TmAu (Pm-3m, Z = 1, diffraction) by measurement -> cell volume 43.6 Å³, or 21.80 Å³ per atom
AgN3O4 (Pbca, 64 atoms per cell, 200 K, diffraction) by measurement -> cell volume 787.1 Å³, or 12.30 Å³ per atom
SnH4C5SNClO (P-1, Z = 2, 150 K, diffraction) by measurement -> cell volume 388.6 Å³, or 13.88 Å³ per atom
Y2Au (Pnma, Z = 4, 293 K, diffraction) by measurement -> cell volume 312.7 Å³, or 26.05 Å³ per atom